DFT results

At the HSE06 hybrid DFT level, triclinic CoCl$_3$F$_4$ (P-1) shows a magnitude of the largest Co magnetic moment within atomic spheres of 3.11 Bohr magnetons, a magnitude of the largest F magnetic moment within atomic spheres of 0.20 Bohr magnetons and a magnitude of the largest Cl magnetic moment within atomic spheres of 0.16 Bohr magnetons.

According to HSE06 hybrid DFT, tetragonal TaCeO$_4$ (I4$_1$/a) has a magnitude of the largest Ce magnetic moment within atomic spheres of 0.95 Bohr magnetons.

According to HSE06 hybrid DFT, triclinic V$_3$K$_2$CsF$_{12}$ (P-1) has a magnitude of the largest V magnetic moment within atomic spheres of 1.53 Bohr magnetons.

According to HSE06 hybrid DFT, K3Tl3VBr8 (R-3m) has a magnitude of the largest V magnetic moment within atomic spheres of 2.63 Bohr magnetons.

At the HSE06 hybrid DFT level, CeTeS (Pnma) shows a magnitude of the largest Ce magnetic moment within atomic spheres of 0.83 Bohr magnetons.

At the HSE06 hybrid DFT level, triclinic MoY$_2$CaO$_6$ (P1) shows a magnitude of the largest Mo magnetic moment within atomic spheres of 1.09 Bohr magnetons.

According to HSE06 hybrid DFT, monoclinic V$_3$NbMn$_2$O$_{12}$ (C2/m) has a magnitude of the largest Mn magnetic moment within atomic spheres of 4.15 Bohr magnetons and a magnitude of the largest V magnetic moment within atomic spheres of 0.12 Bohr magnetons.

According to HSE06 hybrid DFT, triclinic Ni$_2$CuGe$_4$O$_{12}$ (P-1) has a magnitude of the largest Ni magnetic moment within atomic spheres of 1.67 Bohr magnetons, a magnitude of the largest O magnetic moment within atomic spheres of 0.44 Bohr magnetons and a magnitude of the largest Cu magnetic moment within atomic spheres of 0.30 Bohr magnetons.

According to HSE06 hybrid DFT, rhombohedral MnCaK$_2$Cl$_6$ (R-3) has a magnitude of the largest Mn magnetic moment within atomic spheres of 4.50 Bohr magnetons.

At the HSE06 hybrid DFT level, monoclinic V$_2$CsO$_5$ (P2$_1$/c) shows a magnitude of the largest V magnetic moment within atomic spheres of 0.68 Bohr magnetons.

At the HSE06 hybrid DFT level, trigonal UZnSbO$_6$ (P-31c) shows a magnitude of the largest U magnetic moment within atomic spheres of 0.91 Bohr magnetons.

According to HSE06 hybrid DFT, BaSrCu4V4O16 (I-42d) has a magnitude of the largest Cu magnetic moment within atomic spheres of 0.75 Bohr magnetons.

At the HSE06 hybrid DFT level, tetragonal BeNiCeP$_2$ (I-4m2) shows a magnitude of the largest Ce magnetic moment within atomic spheres of 0.98 Bohr magnetons.

At the HSE06 hybrid DFT level, monoclinic SrCrO$_5$As (C2/c) shows a magnitude of the largest Cr magnetic moment within atomic spheres of 2.32 Bohr magnetons.

At the HSE06 hybrid DFT level, triclinic Mn$_5$Si$_4$O$_{14}$ (P-1) shows a magnitude of the largest Mn magnetic moment within atomic spheres of 4.15 Bohr magnetons.

According to HSE06 hybrid DFT, monoclinic PuCeNa$_2$Br$_8$ (P2/m) has a magnitude of the largest Pu magnetic moment within atomic spheres of 4.79 Bohr magnetons and a magnitude of the largest Ce magnetic moment within atomic spheres of 0.99 Bohr magnetons.

According to HSE06 hybrid DFT, cubic MnSrRb$_2$F$_6$ (Fm-3m) has a magnitude of the largest Mn magnetic moment within atomic spheres of 4.27 Bohr magnetons.

According to HSE06 hybrid DFT, Cu(HSO4)2 (P21/c) has a magnitude of the largest Cu magnetic moment within atomic spheres of 0.81 Bohr magnetons.

According to HSE06 hybrid DFT, tetragonal MnSr$_2$TlO$_5$ (P4/mmm) has a magnitude of the largest Mn magnetic moment within atomic spheres of 3.15 Bohr magnetons.

According to HSE06 hybrid DFT, LuCrO2 (P2/c) has a magnitude of the largest Cr magnetic moment within atomic spheres of 3.12 Bohr magnetons.

At the HSE06 hybrid DFT level, rhombohedral Ni$_3$Na$_2$Cl$_8$ (R-3m) shows a magnitude of the largest Ni magnetic moment within atomic spheres of 1.70 Bohr magnetons and a magnitude of the largest Cl magnetic moment within atomic spheres of 0.13 Bohr magnetons.

At the HSE06 hybrid DFT level, orthorhombic MnSrO$_3$ (C222$_1$) shows a magnitude of the largest Mn magnetic moment within atomic spheres of 2.55 Bohr magnetons. When it is measured, the ordered moment is 2.27 μB (4-layer polytype, for Mn, neutron powder diffraction).

According to HSE06 hybrid DFT, monoclinic Na$_2$OsO$_7$ (P2$_1$) has a magnitude of the largest O magnetic moment within atomic spheres of 0.57 Bohr magnetons.

According to HSE06 hybrid DFT, orthorhombic Ni$_2$Ag$_2$O$_5$ (Fmmm) has a magnitude of the largest Ni magnetic moment within atomic spheres of 0.89 Bohr magnetons and a magnitude of the largest O magnetic moment within atomic spheres of 0.13 Bohr magnetons.